First-principles data

Cd4GeSiO8 (P2/m) (constrained to the Cd4SnSiO8 lattice) was studied in HSE06 hybrid DFT, where its calculated direct band gap equals 2.062 eV. Within HSE06@PBE, lanthanum lutetium oxide (LaLuO3) (P3m1) (+1.5% strain along [11-20], no Poisson relaxation) is found to have a calculated direct band gap of 6.167 eV. Experimentally, LaLuO3 (Pnma) has an optical gap of 5.6 eV (at an unstated temperature, on a single crystal).